Computed values

[r²SCAN+rVV10] KOsOBr4 (C2/m): atomic volume = 25.1 Å3/atom
[r2SCAN] Al1 Na2 O4 Tl1 (I-4, tetragonal): atomic volume = 14.3 Å3/atom
[r2SCAN] Hf2 Ir2 Sn1 (P4/mbm, tetragonal): atomic volume = 18.7 Å3/atom
[r2SCAN] iridium dinitride (P21/c, monoclinic), biaxially strained by +2.4% in the (010) plane: atomic volume = 9.5 Å3/atom
[r2SCAN] Ni5IrPt6 (Immm): atomic volume = 13.4 Å3/atom
[LDA] rhombohedral indium(II) selenide, under 4.5 GPa: atomic volume = 25.2 Å3/atom
[r2SCAN] rock-salt ScS (Fm-3m): atomic volume = 17.7 Å3/atom; vs experiment: volume = 17.23 Å³/atom (diffraction)
[r²SCAN+rVV10] CsHgAsS3 (P21/c): atomic volume = 29.3 Å3/atom; vs experiment: volume = 29.06 Å³/atom (296 K, diffraction)
[r2SCAN] Nb2 S1 (C2/m, monoclinic): atomic volume = 17.7 Å3/atom
[r²SCAN+U+rVV10] Cl12 Tl5 V3 (P-62m, hexagonal): atomic volume = 26.5 Å3/atom
[r²SCAN+rVV10] Ge1 Hf1 Se3 (Pnma, orthorhombic): atomic volume = 26.0 Å3/atom
[SevenNet-l3i5 (machine-learned potential)] CsTlIn2I4 (P2/m), +1% uniaxial strain along [010]: atomic volume = 47.9 Å3/atom
[r²SCAN+rVV10] Pr1 Se6 Tl3 Y2 (C2/m, monoclinic): atomic volume = 29.3 Å3/atom
[r²SCAN+U] Mn8 O48 Sb1 Te8 Y7 (P-1, triclinic): atomic volume = 12.5 Å3/atom
[rev-vdW-DF2] 1T-palladium ditelluride: atomic volume = 24.7 Å3/atom; vs experiment: volume = 23.90 Å³/atom (113 K, diffraction)
[r2SCAN] Ba2 Ga1 P1 Sn1 (P21/m, monoclinic): atomic volume = 35.0 Å3/atom
[r²SCAN+U] Li2CoO2 (P-3m1): atomic volume = 8.6 Å3/atom
[r²SCAN+rVV10] Cl8 In2 K1 Ta1 (P-1, triclinic): atomic volume = 29.1 Å3/atom
[r2SCAN] Pt5AgZn4 (P4/mmm): atomic volume = 14.6 Å3/atom
[HSEsol] rock-salt lead monoselenide (Fm-3m, cubic): atomic volume = 28.3 Å3/atom; vs experiment: volume = 28.67 Å³/atom (298 K, diffraction)
[HSE06] Nb2MoZn (P4/mmm), -2.25% uniaxial strain along [110]: atomic volume = 16.2 Å3/atom
[r2SCAN] C15 LuFe2 (Fd-3m, cubic): atomic volume = 15.6 Å3/atom
[OFR2] As3 Mg3 W1 (Cmcm, orthorhombic): atomic volume = 19.5 Å3/atom
[r²SCAN+rVV10] Nb1 S8 Ta1 W2 (Pmm2, orthorhombic): atomic volume = 18.9 Å3/atom
[MACE-MPA-0 (machine-learned potential)] As1 B5 N2 P2 (R3m, rhombohedral): atomic volume = 9.7 Å3/atom
[r2SCAN] Ga1 In1 Pt1 (P-62m, hexagonal): atomic volume = 18.0 Å3/atom
[r2SCAN] Ag2HgTcF8 (P2/m): atomic volume = 15.8 Å3/atom
[r2SCAN] tetragonal pentatungsten trisilicide: atomic volume = 14.3 Å3/atom
[r2SCAN] Ga6 Rh1 Sr1 (P4/mmm, tetragonal): atomic volume = 19.1 Å3/atom
[r2SCAN] dialuminium titanium pentaoxide (Cmc21, orthorhombic): atomic volume = 10.2 Å3/atom
[PET-OMat-S+D3(BJ) (machine-learned potential)] RbAuC2 (P4/mmm): atomic volume = 26.3 Å3/atom
[OFR2] Au1 Pd2 Zr1 (I4/mmm, tetragonal), under 20 GPa: atomic volume = 15.1 Å3/atom